When SrCaAuSb (space group F-43m) is calculated with r2SCAN+rVV10, the modulus of rigidity is 24.6 GPa, the Young's modulus (Y) is 62.8 GPa, the transverse contraction ratio is 0.28, the ρ is 6.63 g cm⁻³, the bulk modulus B is 46.8 GPa and the A$_{U}$ is 0.71.
We ran r2SCAN on tetragonal USbS (space group P4/nmm) and found that its mean imaginary part of the interband dielectric function from 800 to 2500 nm is 20.
When Sc4AlC2Bi (space group P-6m2) is calculated with r2SCAN, the Fermi-level DOS projected onto Sc 3d orbitals (per eV per Sc atom) is 0.44, the Fermi-level DOS projected onto Al 3p orbitals (per eV per Al atom) is 0.34, the Fermi-level DOS projected onto C 2p orbitals (per eV per C atom) is 0.017, the Fermi-level DOS projected onto Bi 6s orbitals (per eV per Bi atom) is 0.015 and the Fermi-level DOS projected onto Bi 6p orbitals (per eV per Bi atom) is 0.28.
When a Cu(110) [Fm$\bar{3}$m]/BAs(110) [F$\bar{4}$3m] stack, lattice match 3 is calculated with r2SCAN+rVV10 (remark: this method failed a lab check: work of separation), the work of separation per unit area is 1.87 J/m^2.
We ran HSE06 on trigonal KPbSbBr$_{6}$ (space group P$\bar{3}$1c) and found that its theoretical bandgap energy is 3.44 eV.
We ran r2SCAN+rVV10 on glassy Si$_{60}$C$_{13}$H$_{27}$ (at.%, 1.908 g/cc) (remark: a learned potential made the glass; the alloy has partly unmixed; this method failed its lab check; its conductivities tend to be low) and found that its AF thermal conductivity at 100 K is 0.319 W/m·K, its AF thermal conductivity at 150 K is 0.412 W/m·K, its AF thermal conductivity at 200 K is 0.465 W/m·K, its AF thermal conductivity at 250 K is 0.497 W/m·K, its AF thermal conductivity at 400 K is 0.539 W/m·K and its AF thermal conductivity at 500 K is 0.550 W/m·K.
When NiAs-type PtSn (space group P6$_{3}$/mmc) (biaxially strained by +0.75% in the (0001) plane) is calculated with HISS, the lowest zone-centre optic mode frequency (negative when imaginary) is 76.84 cm-1.
We ran r2SCAN+D3(BJ) on I$_\text{i}^{0}$ in orthorhombic Au$_{2}$BrI (space group Cmme) (32-atom host supercell, chemical potentials taken from the elemental phases) and found that its formation energy is 1.25 eV.
We ran r2SCANh on tetragonal MgBeSi$_{2}$As$_{4}$ (space group I$\bar{4}$) and found that its static ε$_{r}$ is 10.5.
We ran r2SCAN+rVV10 on orthorhombic AlBS$_{3}$ (space group Cmc2$_{1}$) and found that its specific heat at constant volume at 298 K is 0.724 kJ/(kg K).
When Ti4InGeN2 (space group P-6m2) is calculated with r2SCAN+rVV10 (remark: doubtful: it includes the strain energy of another functional's geometry), the formation enthalpy is -1.31 eV per atom.
When an AlF$_{3}$(11$\bar{2}$0) [R$\bar{3}$c]/CaO(100) [Fm$\bar{3}$m] stack, lattice match 2 is calculated with r2SCAN+rVV10, the work of separation per unit area is 0.270 J/m^2, the shortest film–substrate distance is 2.50 Å and the interface dipole is 0.0474 eV.
When hexagonal Mn$_{3}$InSb$_{5}$ (space group P6/mmm) is calculated with r2SCAN + SOC, the anisotropy constant K is -2.33 MJ/m³ and the MAE is -1.1 meV per magnetic atom.
When CaIn2Sb (space group P4/mmm) is calculated with r2SCAN+rVV10, the D(E$_{F}$) is 0.40 per eV per atom.
We ran r2SCAN on rhombohedral Sc$_{4}$NiPt$_{2}$Zn (space group R$\bar{3}$m) and found that its bulk modulus K is 125 GPa.
When free carriers (electrons) in triclinic Cs$_{2}$Hg$_{3}$Ge$_{2}$S$_{8}$ (space group P$\bar{1}$) is calculated with r2SCAN + SOC, the max. power factor/τ (T = 300 K) is 5.8 ×10¹⁰ W/(m K² s), the max. power factor/τ (T = 600 K) is 14 ×10¹⁰ W/(m K² s) and the max. power factor/τ (T = 900 K) is 22 ×10¹⁰ W/(m K² s).
We ran r2SCAN on monoclinic Cr$_{2}$Ni$_{6}$Pd (space group C2/m) (remark: metallic, and in good metals electrons carry most of the heat) and found that its bulk modulus divided by modulus of rigidity is 2.07, its v$_{l}$ is 5.85 km/s, its transverse sound velocity is 3.17 km/s, its mean sound velocity v$_{m}$ is 3.54 km/s, its Debye temp. is 467 K and its minimum lattice thermal conductivity is 1.3 W/m·K.
When Co6RhPt (space group Fm-3m) (double counting: fixed, bands: pbesol, kelvin: 600) is calculated with PBEsol+DMFT at 600 K with a fixed double counting, paramagnetic, the band gap of the paramagnetic state from DMFT is 0.0 eV, the mass enhancement m*/m from DFT+DMFT is 2.35, the γ$_{DMFT}$ per f.u. is 124.7 mJ/(mol K²), the largest persistent on-site moment along one axis in the paramagnetic DMFT solution is 0.93 Bohr magnetons and the largest single-axis instantaneous local moment from dynamical mean-field theory is 1.69 Bohr magnetons.
We ran HSE06 on Pb$_\text{In}$ in rhombohedral InFeB$_{2}$O$_{6}$ (space group R$\bar{3}$) (1/4 substitution) (remark: not the ground state) and found that its theoretical largest spacing between adjacent energy levels near the Fermi level is 1.049 eV, its theoretical E$_{LUMO}$ − E$_{HOMO}$ is 1.049 eV, its net μ$_{spin}$ per cell is 19 Bohr magnetons and its maximum atom-resolved spin moment is 4.281 Bohr magnetons.
We ran PBEsol on orthorhombic Mg$_{5}$SSe$_{4}$ (space group Immm) (under 2 GPa) and found that its lowest zone-centre optic mode frequency (negative when imaginary) is 89.89 cm-1, its average lattice thermal conductivity at 300 K is 8.241 W/m·K and its directionally averaged lattice thermal conductivity at 300 K without isotope scattering is 8.417 W/m·K.
We ran r2SCAN on α-quartz silicon dioxide and found that its average volume per atom is 12.6 A^3/atom. In experiments on it, the volume is 12.56 Å³/atom (diffraction).
We ran r2SCAN+U on monoclinic Mg$_{2}$Zn$_{3}$Ti$_{5}$O$_{15}$ (space group Cc) and found that its modulus of rigidity is 86 GPa and its Young's modulus (Y) is 224 GPa.
We ran r2SCAN+rVV10 with HSE06 band edges on ZrSi$_{2}$(001) [Cmcm]/AgScSe$_{2}$(10$\bar{1}$2) [P$\bar{3}$m1] (remark: this method failed a lab check: a barrier's change between two metals on one substrate) and found that its electron Schottky barrier is 0.458 eV and its hole Schottky barrier is 0.892 eV.
We ran r2SCAN on tetragonal ScTiRh$_{2}$ (space group P4/mmm) and found that its EFG V$_{zz}$ (Sc) is -1.63 ×10²¹ V/m², its EFG asymmetry (Sc) is 0.00, its Sc NQCC (absolute value) is 8.70 MHz, its highest NQR transition frequency for Sc is 1.86 MHz, its EFG V$_{zz}$ (Ti) is -0.22 ×10²¹ V/m² and its EFG asymmetry (Ti) is 0.00.
We ran r2SCAN on β-lanthanum scandium borate and found that its nearest-neighbour B–O distance is 1.37 Å, its nearest-neighbour Sc–O distance is 2.06 Å and its nearest-neighbour La–O distance is 2.37 Å.
We ran r2SCAN on V$_\text{Ni}^{0}$ (site 4 of 4) in monoclinic MgZr$_{3}$Ni$_{8}$ (space group Cm) (36-atom host supercell, chemical potentials taken from the elemental phases) and found that its formation energy is 2.37 eV.
We ran r2SCAN on monoclinic RhPt$_{3}$Sn$_{4}$ (space group P2/m) and found that its ρ × λ (worst axis) is 16.6 ×10⁻¹⁶ Ω m².
When orthorhombic Ti$_{2}$VPt (space group Ama2) is calculated with r2SCAN, the V spin moment magnitude (with SOC) is 1.00 Bohr magnetons.
We ran r2SCAN on tetragonal MgRu$_{2}$Ga$_{2}$ (space group P4/mbm) and found that its C$_{abs}$/V of a small sphere in water (400–700 nm) is 21 μm²/μm³ and its C$_{abs}$/V of a small sphere in water (700–1350 nm) is 4.4 μm²/μm³.
When rhombohedral Mg$_{2}$PH (space group R$\bar{3}$m) is calculated with LDA, the formation enthalpy is -0.32 eV per atom.
When tetragonal Sc$_{4}$CoPd$_{3}$ (space group P4/mmm) is calculated with r2SCAN, the Sc 3d orbital occupancy per atom is 1.8, the Sc 3d-band center vs. E$_{F}$ (occupied states) is -2.29 eV, the Co 3d orbital occupancy per atom is 7.8, the Co 3d-band center vs. E$_{F}$ (occupied states) is -2.10 eV, the Pd 4d orbital occupancy per atom is 9.3 and the Pd 4d-band center vs. E$_{F}$ (occupied states) is -3.77 eV.
When tetragonal LuCuOS (space group P4/nmm) is calculated with r2SCAN shifted to the HSE06 gap, the refractive index perpendicular to the c axis at 589 nm is 2.70 and the refractive index along the c axis at 589 nm is 2.56.